Calculated properties

According to r²SCAN, NbNiGe [I4/mmm] has an energy above hull (E_hull) of 41 meV atom⁻¹, an atomisation energy per atom of 5.48 eV per atom, a DOS(EF) of 0.32 per eV per atom, an unrenormalized Sommerfeld coefficient γ0 of 2.28 mJ/(mol K²) and a calculated density of 8.70 g/cm3.

According to r²SCAN, ZnRh5Sc2Ge2 [P4/mbm] has an energy above hull (E_hull) of 63 meV atom⁻¹, an atomisation energy per atom of 5.24 eV per atom, a DOS(EF) of 0.19 per eV per atom, an unrenormalized Sommerfeld coefficient γ0 of 4.4 mJ/(mol K²) and a calculated density of 8.77 g/cm3.

According to r²SCAN, InRh8Ca3 [R3m] has an energy above hull (E_hull) of 45 meV atom⁻¹, an atomisation energy per atom of 4.72 eV per atom, a DOS(EF) of 0.89 per eV per atom, an unrenormalized Sommerfeld coefficient γ0 of 25.3 mJ/(mol K²) and a calculated density of 8.50 g/cm3.

At the r²SCAN level, Tc2Tl3NaO8 [C2/m] shows an energy above hull (E_hull) of 16 meV atom⁻¹, an atomisation energy per atom of 4.43 eV per atom, a DOS(EF) of 0.13 per eV per atom, an unrenormalized Sommerfeld coefficient γ0 of 4.3 mJ/(mol K²), a calculated density of 6.47 g/cm3 and a formation energy with SOC of -1.352 eV per atom.

At the r²SCAN level, AgPtTeO6 [C2/c] shows a constant-volume heat capacity (Cv, 50 K) of 29.7 J/(mol K), a constant-volume heat capacity (Cv, 100 K) of 69.3 J/(mol K), a constant-volume heat capacity (Cv, 200 K) of 130.5 J/(mol K), a constant-volume heat capacity (Cv, 298 K) of 167.4 J/(mol K), a constant-volume heat capacity (Cv, 600 K) of 207.0 J/(mol K) and a constant-volume heat capacity (Cv, 1000 K) of 217.8 J/(mol K).

At the PET-OMAD-S (machine-learned potential) level, TaSiC2 [P63mc] shows a frequency of the lowest Γ-point optical mode (negative values denote imaginary frequencies) of 61.72 1/cm, an αV/3 (300 K) of 1.866 ppm/°C, a Grüneisen coefficient at a temperature of 300 K of 0.485, a CP(T = 300 K) of 67.88 J/(mol K) and a third-law entropy at 298.15 K of 65.12 J/(mol K).

At the r²SCAN level, AuNb4C2Se [P-6m2] shows an energy above hull (E_hull) of 39 meV atom⁻¹, an atomisation energy per atom of 6.48 eV per atom, a DOS(EF) of 0.46 per eV per atom, an unrenormalized Sommerfeld coefficient γ0 of 8.64 mJ/(mol K²), a calculated density of 9.38 g/cm3 and a formation energy with SOC of -0.621 eV per atom.

According to r²SCAN, Fe4NbHf5 [P4/mmm] has an energy above hull (E_hull) of 77 meV atom⁻¹, an atomisation energy per atom of 5.77 eV per atom, a DOS(EF) of 0.51 per eV per atom, an unrenormalized Sommerfeld coefficient γ0 of 11.9 mJ/(mol K²), a calculated density of 12.24 g/cm3 and a formation energy with SOC of -0.089 eV per atom.

According to r²SCAN, AuPd6Fe3 [P21/m] has an energy above hull (E_hull) of 40 meV atom⁻¹, an atomisation energy per atom of 4.32 eV per atom, a DOS(EF) of 0.52 per eV per atom, an unrenormalized Sommerfeld coefficient γ0 of 12.2 mJ/(mol K²), a calculated density of 11.36 g/cm3 and a formation energy with SOC of -0.120 eV per atom.

At the r²SCAN level, Ga3Cu4PdCa2 [P-4m2] shows an energy above hull (E_hull) of 78 meV atom⁻¹, an atomisation energy per atom of 3.57 eV per atom, a DOS(EF) of 0.42 per eV per atom, an unrenormalized Sommerfeld coefficient γ0 of 9.9 mJ/(mol K²) and a calculated density of 6.23 g/cm3.

At the r²SCAN level, Ga2Zn8Au [C2/m] shows an energy above hull (E_hull) of 58 meV atom⁻¹, an atomisation energy per atom of 1.90 eV per atom, a DOS(EF) of 0.25 per eV per atom, an unrenormalized Sommerfeld coefficient γ0 of 6.6 mJ/(mol K²), a calculated density of 8.06 g/cm3 and a formation energy with SOC of -0.014 eV per atom.

According to r2SCAN+rVV10, BaTeS3 [Pnma] has a density at 300 K of 4.17 g/cm3, a bulk modulus K0 in the static approximation of 31 GPa, a bulk modulus K at T = 0 K of 30 GPa, a bulk modulus K at T = 300 K of 28 GPa, a constant-pressure heat capacity at 300 K of 119.5 J/(mol K) and a specific heat c at T = 300 K of 0.331 kJ/(kg K).

According to PBEsol+DMFT, HfV3Cd2C2 [P3m1] has a linear specific heat coefficient γ of 20.672 mJ/(mol K²).

According to r²SCAN, hR24-WB3 [R-3m] has a vibrational entropy at 50 K of 1.6 J/(mol K), a vibrational entropy at 100 K of 8.8 J/(mol K), a vibrational entropy at 200 K of 27.6 J/(mol K), a vibrational entropy at 298 K of 46.8 J/(mol K), a vibrational entropy at 600 K of 97.2 J/(mol K) and a vibrational entropy at 1000 K of 142.8 J/(mol K).

According to r²SCAN, Pr4O4Se3 [Amm2] has a vibrational entropy at 50 K of 35 J/(mol K), a vibrational entropy at 100 K of 109 J/(mol K), a vibrational entropy at 200 K of 234 J/(mol K), a vibrational entropy at 298 K of 326 J/(mol K), a vibrational entropy at 600 K of 505 J/(mol K) and a vibrational entropy at 1000 K of 641 J/(mol K).

At the r²SCAN level, FePaSi2 [Pnma] shows an energy above hull (E_hull) of 0.0 meV atom⁻¹, an atomisation energy per atom of 5.64 eV per atom, a DOS(EF) of 0.69 per eV per atom, an unrenormalized Sommerfeld coefficient γ0 of 6.48 mJ/(mol K²), a calculated density of 8.85 g/cm3 and a formation energy with SOC of -0.566 eV per atom.

According to r2SCAN+U, NiYSrO4 [I4mm] has an energy above hull (E_hull) of 51 meV atom⁻¹, a DOS(EF) of 0.12 per eV per atom, an unrenormalized Sommerfeld coefficient γ0 of 2.03 mJ/(mol K²) and a calculated density of 5.85 g/cm3.

According to r²SCAN, tetragonal MnFeAs [P4/nmm] has a constant-volume heat capacity (Cv, 50 K) of 17.7 J/(mol K), a constant-volume heat capacity (Cv, 100 K) of 45.9 J/(mol K), a constant-volume heat capacity (Cv, 200 K) of 65.1 J/(mol K), a constant-volume heat capacity (Cv, 298 K) of 70.2 J/(mol K), a constant-volume heat capacity (Cv, 600 K) of 73.5 J/(mol K) and a constant-volume heat capacity (Cv, 1000 K) of 74.4 J/(mol K).

According to PBEsol+DMFT, kagome FeGe (under uniaxial strain of +0.8% in the [11-20] direction) has a linear specific heat coefficient γ of 40.08 mJ/(mol K²). Measurements on FeGe (P213) find a Sommerfeld coefficient of 10.6 mJ/(mol K²) (at low temperatures, from the heat capacity, on single crystals).

According to r2SCAN+rVV10, harmonic, ScMo2S4Cl3 [P312] has an upper-to-lower edge frequency ratio of the lowest phonon band gap (r2SCAN, 1 if no gap) of 1.06, a r2SCAN zero-point vibrational energy of 47.1 meV atom⁻¹ and a phonon entropy at 298 K calculated with r2SCAN of 255 J/(mol K).

According to r2SCAN+rVV10, melt-quenched amorphous HfSiON (25.6 at.% Hf, 9 at.% Si, 58.3 at.% O and 7.2 at.% N) (remark: a learned potential made the glass) has a vibrational entropy at 300 K of 2.26 k_B per atom and a phonon zero-point energy of 77.2 meV atom⁻¹.

At the first-order quasi-harmonic phonons in HSE06 (with r2SCAN's k-mesh correction) level, orthorhombic LaGaO3 [Pnma] shows a mean linear thermal expansivity αV/3 at 300 K from HSE06 of 7.4 ppm/°C, a HSE06 average coefficient of linear thermal expansion between 300 and 1000 K of 8.8 ppm/°C, an average Grüneisen parameter at 300 K (HSE06) of 1.35, a HSE06 thermal pressure coefficient at 300 K of 3.84 MPa/K, a Reuss bulk modulus BR at 300 K (HSE06) of 169.6 GPa and a Cp(300 K) from HSE06 of 102.5 J/(mol K). Experimentally, it has a linear thermal expansion coefficient of 9 10⁻⁶/K (303 to 773 K) and a bulk modulus of 172 GPa (isothermal equation of state from diffraction to 2.2 GPa).

At the PBEsol+DMFT level, RhNi3 [Pm-3m] shows a linear specific heat coefficient γ of 30.596 mJ/(mol K²).

At the PBEsol level, Ga2Ru [Fddd] shows a frequency of the lowest Γ-point optical mode (negative values denote imaginary frequencies) of 79.17 1/cm, an αV/3 (300 K) of 9.986 ppm/°C, a Grüneisen coefficient at a temperature of 300 K of 1.929, a CP(T = 300 K) of 71.10 J/(mol K) and a third-law entropy at 298.15 K of 90.99 J/(mol K). Measurements on Ga2Ru (Fddd) find a heat capacity of 72.15 J/(mol K) (polycrystal, 300 K, laser flash).